HLE16 predicts that trigonal RbGeSbBr6 in P312, No. 149 has a computed min. direct gap of 3.129 eV.
hybrid DFT (HSE06) predicts that orthorhombic ordered Rb0.75Na0.25I in Cmmm, No. 65 has a computed min. direct gap of 4.621 eV.
GW (G0W0 from HSE06) predicts that BaSrSnO4 in Cmc21 has a computed min. direct gap of 5.259 eV.
DD-RSH-CAM gives monoclinic C4H6N6O3 in C2/c, No. 15 a computed min. direct gap of 5.477 eV.
HISS gives orthorhombic BAl2N3 in Cmc21, No. 36 a computed min. direct gap of 6.910 eV.
HSE06+D3(BJ) predicts that rhombohedral Sn2TiSe3S3 in R3, No. 146 (on the lattice of HfSn2Se3S3) has a computed min. direct gap of 1.242 eV.
GFN1-xTB (tight binding) predicts that Zr4SnS10 in C2/m (remark: doubtful: it relaxed to a cell whose proportions differ from the given one's by over 8%) has a computed min. direct gap of 0.188 eV.
r2SCAN+D3(BJ) predicts that cubic MoMgSrRaO6 in F-43m, No. 216 (on the lattice of BaSrMgMoO6) has a computed min. direct gap of 2.579 eV.
revM11 gives triclinic Pb5CdS2Se4 in P1, No. 1 (on the lattice of CdHg5S2Se4) a computed min. direct gap of 4.990 eV.
HSE06+D3(BJ) predicts that triclinic C8H6F4 in P-1, No. 2 has a computed min. direct gap of 4.998 eV.
hybrid DFT (HSE06) predicts that WMo3S6Te2 in P3m1 (-1.2% biaxial strain in the (0001) plane) has a computed min. direct gap of 1.867 eV.
hybrid DFT (HSE06) predicts that Ba2NF in R-3m (at 6 GPa) has a computed min. direct gap of 1.673 eV.
HSE06+D3(BJ) gives monoclinic TeSe2 in C2, No. 5 (-1.5% biaxial strain in the (010) plane) a computed min. direct gap of 1.359 eV.
HSE12s predicts that monoclinic Mg3Pb3Se2Te4 in Cm, No. 8 has a computed min. direct gap of 1.933 eV.
DFT-PBEsol gives SrTlO6Br in P312 (on the lattice of SrTlO6I) a computed min. direct gap of 0.644 eV.
HSE06@PBE predicts that trigonal MgPbS2 in P3m1, No. 156 has a computed min. direct gap of 2.328 eV.
PBEsol+D3(BJ) gives rhombohedral aluminum nitride in R3m, No. 160 (+1.6% uniaxial strain along [0001]) a computed min. direct gap of 4.281 eV. Measurements on AlN (F-43m) find a smallest direct gap of 5.93 eV (film, spectroscopic ellipsometry).
TASK gives a 2D form of orthorhombic TaO2I in Cmcm, No. 63 (2 layers) a computed min. direct gap of 1.723 eV.
PBE0 predicts that Ga2Al3N5 in C2/m has a computed min. direct gap of 4.951 eV. In the lab, Al0.6Ga0.4N (alloy, wurtzite, P63mc) shows a band gap of 4.72 eV (film, 295 K, optical transmission).
hybrid DFT (HSE06) gives tetragonal AlGa2PAs2 in I-4m2, No. 119 (at 0.5 GPa) a computed min. direct gap of 2.260 eV.
hybrid DFT (HSE06) predicts that LuOF in Pnma (on the lattice of ScOF) has a computed min. direct gap of 7.819 eV.
hybrid DFT (HSE06) gives cesium sodium scandium chloride double perovskite (-2% biaxial strain in the (001) plane) a computed min. direct gap of 5.532 eV, an E_strain of 3.333 meV atom⁻¹ and an average in-plane stress (σxx + σyy)/2 (tensile > 0) of -0.953 GPa.
DFT (r2SCAN) gives Ca2ZrO2Se2 in I4/mmm a computed min. direct gap of 2.339 eV.
HSE12s gives rhombohedral Sb2STe2 in R-3m, No. 166 a computed min. direct gap of 0.401 eV.
hybrid DFT (HSE06) predicts that tetragonal AcCsF4 in P4/mmm, No. 123 (+3% uniaxial strain along [001]) has a computed min. direct gap of 8.083 eV.
DFT (r2SCAN) predicts that the (010) facet of lithium azide (LiN3) in C2/m, No. 12 (8.2 Å film) has a computed min. direct gap of 4.260 eV.
DSH predicts that hexagonal MgGeO2 in P63mc, No. 186 has a computed min. direct gap of 3.197 eV.
hybrid DFT (HSE06) predicts that triclinic SnBe2GePAs3 in P1, No. 1 has a computed min. direct gap of 1.637 eV and a direction-averaged hole mass mh (harmonic mean) of 0.205 m0.
DD-PBE0 predicts that tetragonal ordered Mg0.75Zn0.25O in I4/mmm, No. 139 has a computed min. direct gap of 6.632 eV.
r2SCAN+D3(BJ) gives trigonal Pt2ZrS3Se3 in P3m1, No. 156 a computed min. direct gap of 1.093 eV.
N12 gives monoclinic InPS2Se2 in C2, No. 5 a computed min. direct gap of 2.038 eV.
r2SCAN+D3(BJ)+SOC gives CsNaLiTaS4 in I-4 (at 3 GPa) a computed min. direct gap of 2.959 eV.